DFT results

1. Ti2Co3Ga in R-3m: SevenNet-l3i5 (machine-learned potential) atomic volume 12.9 Å³/atom
2. triclinic CH4O7P2Pu in P-1: r2SCAN+rVV10 atomic volume 10.7 Å³/atom
3. Ca2RhSi in P21/c: r2SCAN meta-GGA atomic volume 23.1 Å³/atom
4. orthorhombic DyHoMgS4 in Imma: r2SCAN meta-GGA atomic volume 24.5 Å³/atom
5. rhombohedral Na4YSc3Se8 in R-3m: r2SCAN meta-GGA atomic volume 23.6 Å³/atom
6. trigonal Ga2AsSb in P3m1: PET-OMAD-S (machine-learned potential) atomic volume 25.6 Å³/atom
7. V5Se4 in I4/m, +0.75% biaxial strain in the (001) plane: PET-MAD-S 1.6 (machine-learned potential) atomic volume 16.0 Å³/atom
8. cubic Cs3SO4F in P-43m: HSE06 hybrid DFT atomic volume 23.6 Å³/atom
9. monoclinic CH8GaN in C2/c: r2SCAN+rVV10 atomic volume 9.4 Å³/atom [experimental value: volume 10.07 Å³/atom (150 K, diffraction)]
10. monoclinic K2Cd3F8 in C2/m: r2SCAN meta-GGA atomic volume 18.2 Å³/atom
11. orthorhombic PbSnSe2 in Amm2: r2SCAN+rVV10 atomic volume 27.4 Å³/atom
12. tetragonal VPt2 in I4/mmm: r2SCAN+SOC atomic volume 14.7 Å³/atom [experimental value: VPt2 (Immm): volume 14.39 Å³/atom (diffraction)]
13. monoclinic C6H6N2O5 in P21/c, under an applied pressure of 1 GPa: HSE06+D3 atomic volume 9.4 Å³/atom [experimental value: C6H6N2O5 (P21/c) at ambient pressure: volume 10.14 Å³/atom (150 K, diffraction)]
14. monoclinic CaAsP in Pm: r2SCAN meta-GGA atomic volume 21.8 Å³/atom
15. hafnium zirconate in P-4m2, under an applied pressure of 2.5 GPa: DFT-LDA atomic volume 10.6 Å³/atom
16. monoclinic Na5BiO5 in C2/m: r2SCAN meta-GGA atomic volume 13.7 Å³/atom